Within r2SCAN+rVV10, TiN(001) on LaAlO3(10−10) (rhombohedral perovskite structure) is found to have an interfacial distance of 2.01 Å. Within r2SCAN with HSE06 band edges, a Sc-on-Zn antisite (Sc(Zn)) in ZnSc2S4 thiospinel (under the most favorable growth conditions for the defect) is found to have a defect formation energy ΔHD,q (q = +1, EF = EV) of -1.19 eV and a defect formation energy ΔHD,q (q = 0, EF = EV) of 0.37 eV. Within DFT-r2SCAN, LaB3O6 (C2/c) is found to have an elastic constant C46 of 47.2 GPa. PbSnTe2 (#166) (300 K) was studied in r2SCAN+rVV10, where its phonon thermal conductivity (κph) equals 1.1 W/(m·K), its lattice thermal conductivity κ_pure of isotopically pure material equals 1.1 W/(m·K), its phonon thermal conductivity for a grain size of 100 nm equals 1.1 W/(m·K), its lattice thermal diffusivity (D_lat) equals 0.92 mm²/s, its isochoric volumetric heat capacity equals 1.24 MJ/(m³ K) and its Cv-weighted anharmonic phonon linewidth as % of frequency equals 6.5. When Pb0.5Sn0.5Te (alloy, Fm-3m) is measured, the thermal conductivity is 0.77 W/(m K) (295 K, less the electrons' part). PbGe3 (#160) was studied in DFT (LDA), where its ΔHf equals 0.16 eV per atom. BeCu2Br2Cl2 (#42) was studied in DFT (LDA) (remark: doubtful: it includes the strain energy of another functional's geometry), where its ΔHf equals -0.90 eV per atom. Within r2SCAN+rVV10, Tl2ZrI2Cl4 (C2/m) is found to have an energy above the hull (EAH) of 10 meV/atom, a cohesive energy Ec of 3.62 eV per atom, a density ρ of 5.22 g/cm³ and a formation enthalpy with spin-orbit coupling of -1.477 eV per atom. Within DFT-r2SCAN, Mg2ZnO3 (#71) is found to have an optical dielectric constant calculated with r2SCAN of 3.51. Within DFT-PBEsol, CaPb2SnTe4 (#123) (remark: doubtful) is found to have a relative permittivity εr (electronic contribution, averaged over directions) of 25.53 and a zero-frequency electronic refractive index (directional average) of 5.053. Zn-site Al (Al(Zn)) in ZnBeTe2 (#31) was studied in r2SCAN+rVV10 with HSE06 band edges, where its (+1/-1) level relative to the valence band maximum equals 2.22 eV and its (+1/-1) level's depth below the conduction band minimum equals 0.41 eV. Within DFT-r2SCAN, CuGaSn (#166) is found to have a resistivity × MFP, worst axis of 10.1 ×10⁻¹⁶ Ω m². Within DFT-PBEsol, GeB2Se4 (I422) is found to have a volume of 19.1 Å³ per atom. Conduction-band electrons in Ba2P7Br (#11) was studied in r2SCAN with spin–orbit coupling, where its maximum S²σ/τ at 300 K equals 8.1 ×10¹⁰ W/(m K² s), its maximum S²σ/τ at 600 K equals 22 ×10¹⁰ W/(m K² s) and its maximum S²σ/τ at 900 K equals 31 ×10¹⁰ W/(m K² s). Within DFT-r2SCAN, Y2MgRh2 (#71) is found to have an interband ε2 at 0.5 eV of 34, an interband ε2 at 0.75 eV of 45, an interband ε2 at 1 eV of 28, an interband ε2 at 1.25 eV of 18, an interband ε2 at 1.5 eV of 17 and an interband ε2 at 2 eV of 16. BaTiMnSb2O (Pmmm) was studied in AM05+SOC, where its average DOS within approximately ±0.2 eV of the Fermi level equals 0.512 states/eV per atom, its largest atomic spin magnetic moment equals 3.413 μ_B and its largest absolute orbital contribution to an atom's magnetic moment equals 0.050 μ_B. CaNi3(CO3)4 (#155) was studied in r2SCAN+U, where its band-gap shift per unit pressure equals 15.6 meV/GPa, its calculated slope of Eg versus the natural logarithm of volume equals -1.90 eV, its logarithmic volume derivative of the magnetic moment equals 0.00 and its K equals 122 GPa. Within DFT-r2SCAN, LaNi4In (#216) is found to have a Vzz at the La nucleus of 0.00 ×10²¹ V/m², a Vzz at the Ni nucleus of -3.50 ×10²¹ V/m², an EFG asymmetry (Ni) of 0.00, a Ni quadrupolar coupling magnitude of 13.7 MHz, a frequency of the uppermost Ni NQR line of 6.85 MHz and a Vzz at the In nucleus of 0.00 ×10²¹ V/m². Pb3Se2Te (#11) was studied in TPSS, where its calculated minimum vertical band gap equals 0.579 eV. Within r2SCAN with HSE06 band edges, O-site N (N(O)) in Sr2CoTaO6 (#225) is found to have an unpaired-electron count n_unp at a net charge of +1 of 2, an unpaired-electron count n_unp at a net charge of 0 of 1 and an unpaired-electron count n_unp at a net charge of -1 of 0.00. Within DFT-r2SCAN, Ca6Sn2Ge (P-62m) (at 600 K) is found to have an intragrain lattice thermal conductivity along a for a grain size of 100 nm of 0.64 W/(m·K), a b-axis lattice thermal conductivity of a single 100 nm grain of 0.64 W/(m·K) and a c-axis lattice thermal conductivity of a single 100 nm grain of 0.69 W/(m·K). a-Si0.5K0.29P0.21O1.67 was studied in r2SCAN+rVV10 (remark: a learned potential made the glass), where its electronic dielectric constant equals 2.21 and its static dielectric constant (electronic + ionic) equals 5.56. Ca3Ga2O6 (#139) was studied in DFT-r2SCAN, where its energy above the hull (EAH) equals 68 meV/atom, its cohesive energy Ec equals 5.31 eV per atom and its density ρ equals 4.39 g/cm³. Within DFT-r2SCAN, SnSO3 (#11) (remark: doubtful) is found to have a cell angle beta (conventional cell) of 107.8 degrees. La2Rh3IrAs4 (#115) was studied in DFT-r2SCAN, where its Vzz at the La nucleus equals 1.04 ×10²¹ V/m², its La quadrupolar coupling magnitude equals 5.16 MHz and its frequency of the uppermost La NQR line equals 1.10 MHz. Rh7Ga (#225) (under uniaxial strain of +2.4% in the [001] direction, other dimensions fixed) was studied in DFT-PBEsol, where its lowest optical phonon frequency at Γ (imaginary shown as negative) equals 106.4 cm-1. Within DFT-r2SCAN, a neutral vacant Sr site (Va(Sr)) in tetragonal SrCuO2 (at the Sr-rich extreme) is found to have a defect formation enthalpy ΔHf of 7.80 eV. Within DFT-r2SCAN, electron self-trapping in SrGa2Si2O8 feldspar is found to have a trapping energy of 0.67 eV, a level position below the CBM of 3.00 eV and a lattice deformation energy of 2.33 eV. YSc3Fe8 (R3m) was studied in DFT-r2SCAN, where its Y atomic magnetic moment μ(Y) equals -0.52 μ_B. La6Sb5As (#12) was studied in r2SCAN+rVV10, where its plasma energy equals 0.93 eV, its rms electron group velocity at EF equals 3.96 ×10⁵ m/s and its ρ0 × λ equals 235 ×10⁻¹⁶ Ω m². VFe4Au (F-43m) was studied in DFT-r2SCAN, where its magnetic polarization J equals 1.12 T and its electron spin polarisation at εF equals -65 %. Within DFT-r2SCAN, Mg4TiRh5 (#123) is found to have a bulk modulus K of 141 GPa. Li3VO4·6H2O (#146) was studied in DFT-r2SCAN, where its elastic constant C11 equals 66.7 GPa, its elastic constant C12 equals 37.2 GPa, its elastic constant C13 equals 29.5 GPa, its elastic constant C33 equals 65.7 GPa, its elastic constant C44 equals 12.7 GPa and its elastic constant C14 equals 2.1 GPa.